Simulation summary

compound  symmetry  case  theory  remark  result  expt.
BaSr3Ni  I4mm  -  r²SCAN+rVV10  -  Ba–Ni nearest-neighbor distance 2.93 Å; Sr–Ni nearest-neighbor distance 2.93 Å  -
SrPtGe3  I4mm  -  r2SCAN  -  ρλ product along the least favorable axis 20.4 ×10⁻¹⁶ Ω m²  -
LaAgIn3  I4mm  -  PBEsol  -  θD from the mean sound velocity 212.2 K  -
Si  -  O at a substitutional site  r²SCAN with HSE06 band edges  further charges may be stable  E(-/0) - E_VBM 0.95 eV; E_CBM - E(-/0) 0.19 eV  Si (Fd-3m): defect level above the valence band 0.03 eV (for O, acceptor), defect level below the conduction band 0.16 eV (for O, acceptor (-/0), off-centre substitutional site)
Cs  Im-3m  -  r2SCAN  -  orientation-averaged shear modulus G 0.673 GPa; isotropic Young's modulus 1.80 GPa; isotropic Poisson's ratio 0.336; elastic modulus C11 2.2 GPa; elastic modulus C12 1.7 GPa; elastic modulus C13 1.7 GPa  shear modulus 0.647 GPa (A2 (bcc)), Young's modulus 1.716 GPa (bcc, 298 K), Poisson's ratio 0.3 (bcc), C11 2.47 GPa (bcc), C12 2.06 GPa (cubic, single crystal, 78 K)
NaHgCdGaPo4  I-4  -  HSE06+D3  -  theoretical band-gap energy 0.27 eV  -
Ca4N2ClI  R-3m  +2.4% biaxial strain in the (11-20) plane, other dimensions held  HSE06  -  theoretical min. direct gap 3.204 eV; strain energy Es 9.756 meV/atom; mean in-plane stress σ∥ (positive = tensile) 2.937 GPa  -
U2B2O8(SeO3)  P-1  -  r²SCAN+D4  -  mass density 5.44 g/cm3; decomposition energy (negative if stable) 24 meV/atom  -
Hf4PdPt3Ge4  P-43m  -  HSE06  without LO-TO splitting  highest optical phonon frequency at Γ 216 1/cm  -
Mg2ZrTaN4  P2/m  -  r2SCAN  -  unit-cell edge length a 5.428 Å; b-axis lattice constant 3.123 Å; unit-cell edge length c 5.439 Å; mass density 7.190 g/cm3; ⟨dNN⟩ 2.183 Å  -
ZrCuGa  Imm2  -  r2SCAN  -  average QTAIM atomic volume of Zr 14.9 Å^3; average QTAIM atomic volume of Cu 16.1 Å^3; average QTAIM atomic volume of Ga 18.1 Å^3  -
K2NiF4-type Ca2GeO4 (001)  -  O-terminated, with Ca beneath, from the bulk band edges  HSE06  -  surface IP 5.32 eV  -
BaPb(BO3)2  R-3  -  HSE06  -  formation energy per atom -2.19 eV per atom  -
Hf4CN (01-14)  P-3m1  -  r2SCAN  -  work function 3.27 eV  -
PbGe3O8  C2/m  +1.6% uniaxial strain along [010], other dimensions held  HSE06@PBE  -  theoretical band-gap energy 1.80 eV  -
Fe5GeB2  I4/mcm  -  r2SCAN  -  ρλ product along the least favorable axis 15.9 ×10⁻¹⁶ Ω m²; spin polarization of the current 41 %  -
CaRu2B6  Immm  -  r2SCAN  -  intraband plasma frequency 3.41 eV; r.m.s. Fermi speed 3.31 ×10⁵ m/s; resistivity–mean free path product (ρλ) 15.9 ×10⁻¹⁶ Ω m²; ħω_p,min 2.95 eV; largest intraband plasma frequency 3.70 eV; electrical resistivity times electron mean free path (ρ·λ) for transport along the best axis 12.9 ×10⁻¹⁶ Ω m²  -
rock-salt CaSe (110)  -  CaSe-terminated, with CaSe beneath, from the bulk band edges  r²SCAN+rVV10  -  surface EA 2.57 eV  CaSe (Fm-3m): surface electron affinity 2.32 eV (temperature dependence of conductivity and thermionic emission)
PaPdGeH  P3m1  -  r2SCAN  -  formation energy per atom -0.62 eV per atom  -
Na2Sn3Cl8  C2/m  -  HSE06  -  theoretical band-gap energy 3.57 eV  -
BaCa2Y6O12  P-6  temperature: 300  Boltzmann equation in the hybrid HSE06  -  average κL at 300 K (HSE06, BTE) 3.02 W/m·K; κL along the lowest-κ direction at 300 K (HSE06, BTE) 2.02 W/m·K; κL anisotropy (max/min) at 300 K from the HSE06 phonon BTE 2.48; mode-averaged relative phonon linewidth ⟨Γ/ω⟩ (HSE06 + BTE, 300 K) 3.66 %; relative coherence contribution to the lattice thermal conductivity at 300 K (BTE, HSE06) 20.00 %  -
TiFeIrSi (111)  F-43m  -  r2SCAN  -  surface energy 1.95 J/m²  -
Sc3CuSi2  Pnma  -  r2SCAN  -  shear modulus of elasticity 62 GPa; Young's modulus 152 GPa  -
Ba5Pb3Cl  C2/m  -  r2SCAN  -  ρλ product along the least favorable axis 457 ×10⁻¹⁶ Ω m²  -